Computed values

P6/mmm VB2(10-11) on P63/mmc TlInS2(0001)
functional: r2SCAN+rVV10 with HSE06 band edges
remark: this method failed a lab check: a barrier's change between two metals on one substrate
electron barrier: -0.115 eV
hole barrier: 0.898 eV

Tl2SrNpF8 [Pmmm]
functional: r2SCAN+U
magnetisation: 0.16 T

Ni2MnSb [Pm-3m], -1.2% biaxial strain in the (001) plane
functional: MACE-MPA-0 (machine-learned potential)
volume: 14.5 Å³/atom
measured: unstrained Ni2MnSb (Fm-3m): volume = 13.50 Å³/atom (diffraction)

MoSCl [F-43m]
functional: r2SCAN+rVV10
volume: 19.0 Å³/atom